Calculations on triclinic C22H24O4S2 [P-1] with HSE06 yield a calculated band gap of 3.29 eV.

With r2SCAN+U, we obtain for the monoclinic NiSb2F8(001) surface [C2/c] (F termination above F, from the bulk band edges) an E_vac − E_CBM of 3.33 eV.

Calculations on tetragonal GeSiC2 [P-4m2] (+3% biaxial strain in (001), no Poisson relaxation) with MACE-MPA-0 (machine-learned potential) yield an E_strained − E_unstrained of 24.90 meV/atom and an average in-plane stress (tensile positive) of 10.87 GPa.

With SevenNet-0 (machine-learned potential), we obtain for Ga5As4Sb [R3m] a lowest ω_opt(Γ) (< 0 if imaginary) of 30.95 cm⁻¹.

Calculations on orthorhombic MgZn2Al [Cmcm] with r2SCAN yield a reflectivity at 450 nm of 80 %, a reflectivity at 550 nm of 76 %, a reflectivity at 633 nm of 71 % and a reflectivity at 650 nm of 72 %.

Calculations on tetragonal Ti4CuZn [P4/mmm] with LDA yield a calculated band gap of 0.00 eV.

Calculations on rhombohedral Ba3UVS6 [R-3c] (temp. 600 K) with r2SCAN+rVV10 yield an a-axis lattice thermal conductivity of a single 100 nm grain of 0.72 W/m·K, a lattice thermal conductivity along the b axis within a single 100 nm grain of 0.72 W/m·K and an intragranular κ_lat along the c axis (grain size 100 nm) of 1.0 W/m·K.

Calculations on Ti on Ga's site next to a vacancy of O in β-Ga2O3 [C2/m] with HSE06 yield a total magnetic moment in charge state +3 of 0 μB, a total magnetic moment in charge state +1 of 0 μB and a total magnetic moment in charge state 0 of 1 μB.

Calculations on NdAsO4 [P21/c] with r2SCAN (remark: without LO-TO splitting) yield a highest optical phonon frequency at Γ of 878 cm⁻¹.

Calculations on a neutral B interstitial defect in tetragonal Nb2Cr [I4/mmm] (supercell size: 27 atoms) with HSEsol yield a near-Fermi-level density of states (DOS, window half-width ≈ 0.4 eV) of 0.712 states/eV per atom.

With LDA, we obtain for cubic AuCu [Pm-3m] a cell volume per atom of 13.9 A^3/atom. In the lab, AuCu (P4/mmm) shows a volume of 14.39 Å³/atom (diffraction).

Calculations on the (20-21) surface of D019 Mn3Ga [P63/mmc] with r2SCAN yield an E_surf of 1.47 J/m².

Calculations on tetragonal CdHgS2 [I-42d] with HSE06 yield a lowest ω_opt(Γ) (< 0 if imaginary) of 35.26 cm⁻¹.

Calculations on inverse perovskite Sr3GeO [Pnma] (ε_[010] = +2.4%, uniaxial) with PET-OMat-S+D3(BJ) (machine-learned potential) yield an E_strained − E_unstrained of 3.245 meV/atom and a uniaxial normal stress (compression negative) of 1.701 GPa.

With r2SCAN, we obtain for orthorhombic CuCo2O4 [Imma] a formation energy of -1.11 eV/atom.

With r2SCAN, we obtain for tetragonal BaAuSn2Ge [I4mm] an incompressibility of 60 GPa.